Calculated properties

Q: What does r2SCAN give for Sc2CBr (P63/mmc)?
A: The volume is 17.0 Å³ per atom.

Task: estimate the PBEsol result for ZrNb3 (P4/nmm).
Answer: volume 18.6 Å³ per atom

Q: What does r2SCAN give for hexagonal monocalcium aluminate?
A: The volume is 12.8 Å³ per atom.
Experiment gives CaAl2O4 (P21/c) a volume of 12.76 Å³/atom (diffraction).

Q: What does r2SCAN+rVV10 give for ThCaP2 (R-3m, No. 166)?
A: The volume is 25.4 Å³ per atom.

Task: estimate the r2SCAN result for La2CdGa2 (P4/mbm).
Answer: volume 26.3 Å³ per atom

Q: What does r2SCAN give for AuCu3Sc4 (Im-3m, No. 229)?
A: The volume is 17.7 Å³ per atom.

Q: What does r2SCAN give for Ca2MgTeO6 (P21/c)?
A: The volume is 11.7 Å³ per atom.

Task: estimate the r2SCAN result for Ti4La4SrO15 (P3c1, No. 158).
Answer: volume 12.3 Å³ per atom